Simulation summary

Yb2Ge2O7 pyrochlore; r²SCAN; volume: 10.8 A^3/atom; vs measured: volume = 10.78 Å³/atom (diffraction)
tetragonal Ca-Sc-Zn compound CaSc2Zn3 [#123]; r²SCAN; volume: 20.1 A^3/atom
monoclinic Fe-Pd compound Fe2Pd5 [#15], under uniaxial strain of -2.4% in the [010] direction; MACE-MPA-0 (machine-learned potential); volume: 14.6 A^3/atom
tetragonal NiEuPH [#129]; r²SCAN; volume: 14.8 A^3/atom
GaTi2N MAX phase; revTPSS; volume: 12.8 A^3/atom
tetragonal Fe2Sr2OSe2F2 [#139]; r2SCAN+U; volume: 17.5 A^3/atom
trigonal lanthanum copper indium oxide LaCu2InO4 [#164], -1.5% (0001) biaxial strain; OFR2; volume: 15.6 A^3/atom
COS [R3m]; PET-OMat-S+D3(BJ) (machine-learned potential); volume: 21.2 A^3/atom
orthorhombic zinc tantalum oxide Zn4Ta2O9 [#60]; r²SCAN; volume: 11.0 A^3/atom
orthorhombic BeSiN2, -1.6% (001) biaxial strain; r²SCAN; volume: 8.1 A^3/atom; vs measured: unstrained BeSiN2 (Pna21): volume = 8.36 Å³/atom (diffraction)
orthorhombic Gd-Pd-Zn compound Gd3Pd4Zn4 [#71]; r²SCAN; volume: 19.0 A^3/atom
orthorhombic Lu4CO3 [#65], -3% (001) biaxial strain; GGA-PBEsol; volume: 12.5 A^3/atom